Table 2. Atomic electron affinity of some elements
Element	EA (eV)
sodium	0.55
magnesium	unbound
aluminum	0.43
silicon	1.39
phosphorus	0.75
sulfur	2.08